1. RbSbS3 (space group P21): r2SCAN+rVV10 effective electron mass at 18° to the [10−1] direction 0.55 mₑ, electron mass parallel to the b-axis 0.86 mₑ, effective electron mass at 11° to the [101] direction 1.3 mₑ
2. EuGa2Si2O8 (space group P-3), at 300 K: DFT (r2SCAN) lattice contribution to the thermal conductivity parallel to a 2.8 W/m·K, b-direction phonon thermal conductivity k_ph 2.8 W/m·K, c-axis phonon thermal conductivity k_ph 2.4 W/m·K
3. NiSi/AlN (0001) Schottky contact: DFT (r2SCAN) energy per unit interface area 2.19 J m⁻²
4. Zr4N3 (space group C2/m): DFT (r2SCAN) (remark: metallic, and in good metals electrons carry most of the heat) bulk-to-shear modulus ratio 1.89, compressional wave velocity 7.16 km/s, shear-wave speed c_s 3.99 km/s, mean sound velocity v_m 4.44 km/s, Debye temp. 551 K, minimum lattice thermal conductivity 1.5 W/m·K
5. SrAg2Si2 (space group I4/mmm): DFT (r2SCAN) shear modulus of elasticity 46.5 GPa, Young's modulus of elasticity 116 GPa, ν 0.25, density 5.91 g cm⁻³, hydrostatic bulk modulus 77.5 GPa, universal anisotropy factor A_U 0.15; vs measured: density 5.94 g/cm³ (ThCr2Si2 type, X-ray density, X-ray diffraction)
6. amorphous La2Hf2O7, Ta on Hf's site: hybrid DFT (HSE06) (remark: this method missed its lab check; a learned potential made the glass) spread (1σ) across sites of the vertical defect level above E_v for charge 0 to +1 0.27 eV, spread (1σ) across sites of the vertical defect level above E_v for charge -1 to 0 0.31 eV
7. glassy Ta2O5, interstitial Ni atom: hybrid DFT (HSE06) (remark: this method failed its lab check; a learned potential made the glass) site-to-site spread (1σ) of the (+3/+2) transition level above the valence band maximum 0.35 eV, site-to-site spread (1σ) of the (+2/+1) transition level above the valence band maximum 0.43 eV, site-to-site spread (1σ) of the (+1/0) transition level above the valence band maximum 0.30 eV
8. LaMn2GeC (space group Cmcm): DFT (r2SCAN) K_0 87 GPa
9. Cu3Ni(OH)6Cl2 (space group R-3m), T = 300 K: r2SCAN+U lattice contribution to the thermal conductivity parallel to a 6.8 W/m·K, b-direction phonon thermal conductivity k_ph 6.8 W/m·K, c-axis phonon thermal conductivity k_ph 9.3 W/m·K
10. SnGe3S8 (space group P-4): GLLB-SC computed energy gap 3.92 eV
11. Ga2Se2Te (space group I4_1md): DFT (r2SCAN) E_f -0.62 eV atom⁻¹
12. CaAsO2Cl (space group P2_1/m): hybrid DFT (HSE06) computed energy gap 4.79 eV
13. SrLa2PtO6 (space group P2_1/c): DFT (r2SCAN) unsigned quadrupole coupling constant (QCC) of La 77.2 MHz, highest NQR transition frequency for La 16.1 MHz
14. SrAu4Sn (space group C2/m): hybrid DFT (HSE06) computed energy gap 0.00 eV
15. MgInF3 (space group C2/m): r2SCAN+rVV10 electron mass parallel to the b-axis 0.30 mₑ, effective mass of electrons normal to the (100) plane 1.9 mₑ, effective mass of electrons along the crystallographic c axis 3.8 mₑ
16. Y2Pd6Ge (space group P-3m1): DFT (r2SCAN) number of electrons in occupied 4p states per Ge atom 2.8, occupied Ge 4p band centre relative to E_F -4.27 eV
17. RbTl2TiCl6 (space group P-1): r2SCAN+U+rVV10 E_f -1.68 eV atom⁻¹
18. Cd2InVAs4 (space group I-4): hybrid DFT (HSE06) (remark: doubtful: the k-points may have missed a band edge, or a crossing of bands) computed lowest direct bandgap 0.987 eV
19. La3InSe6 (space group Cmc2_1): r2SCAN+rVV10 density 5.56 g cm⁻³, signed distance to the hull of all other phases (positive above) 27 meV/atom, E_coh 5.07 eV atom⁻¹
20. C18H14ClN3 (space group P-1): r2SCAN + SOC spin splitting ΔE_VB 0.00 meV, spin-splitting parameter α of the valence band 0.00 eV Å, spin splitting Δ_CB 0.00 meV, CB spin-splitting coefficient α 0.00 eV Å
21. Cu2In2Se3S (space group C2): DFT (r2SCAN) shear modulus of elasticity 24.4 GPa, Young's modulus of elasticity 65.0 GPa, ν 0.33, density 5.49 g cm⁻³, hydrostatic bulk modulus 64.1 GPa, universal anisotropy factor A_U 0.98
22. Hg2RhV2S6 (space group C2/m): r2SCAN+rVV10 magnetization M 0.15 μB/atom
23. orthorhombic Sb2Se3 (space group Pnma), Al substitutional on Sb, 4c site at fractional coordinates (0.25, 0.25, 0.44), growth optimized for forming this defect: r2SCAN+rVV10 with HSE06 band edges (remark: further charges may be stable; The perfect crystal gains by a distortion that a defect or a carrier set off in another calculation, so it is probably unstable at 0 K, and these numbers are for the undistorted form) defect formation energy of the 0 charge state for E_F at the valence band edge 1.01 eV, defect formation energy of the -1 charge state for E_F at the valence band edge 1.87 eV, defect formation energy of the -2 charge state for E_F at the valence band edge 2.72 eV
24. FePd4Au3 (space group P4/mmm): DFT (r2SCAN) DOS(E_F) 0.31 per eV per atom
25. FrMnGaF6 (space group Imma): r2SCAN+U energy above the ground-state hull 0.0 meV/atom, density 5.22 g cm⁻³, E_form (SOC) -3.024 eV atom⁻¹
26. GdPd (space group Cmcm): B3LYP cell volume per atom 24.0 Å³ per atom; vs measured: volume 22.41 Å³/atom (diffraction)
27. parkerite-type Ni3Bi2Se2: DFT (r2SCAN) DOS(E_F) 0.31 per eV per atom
28. ordered Zr0.5Ti0.5N (space group R-3m): DFT (r2SCAN) cell volume per atom 10.8 Å³ per atom
29. CuAu2F6 (space group C2/c): DFT (r2SCAN) energy above the ground-state hull 76 meV/atom, E_coh 3.02 eV atom⁻¹, density 7.20 g cm⁻³, E_form (SOC) -1.255 eV atom⁻¹
30. Ca2Ti3O8 (space group C2/m): r2SCAN+U+rVV10 shear modulus of elasticity 60 GPa, Young's modulus of elasticity 159 GPa
31. Al0.375Ga0.625As0.625P0.375/GaAs on GaAs(001): HSE06 + SOC CBO (GaAs − Al0.375Ga0.625As0.625P0.375) -0.240 eV, VBO (Al0.375Ga0.625As0.625P0.375 − GaAs) -0.335 eV, computed band gap of Al0.375Ga0.625As0.625P0.375 1.879 eV, computed band gap of GaAs 1.304 eV
32. wolframite-type GaNbO4: DFT (PBEsol) cell volume per atom 10.6 Å³ per atom; vs measured: GaNbO4 (C2): volume 12.59 Å³/atom (diffraction)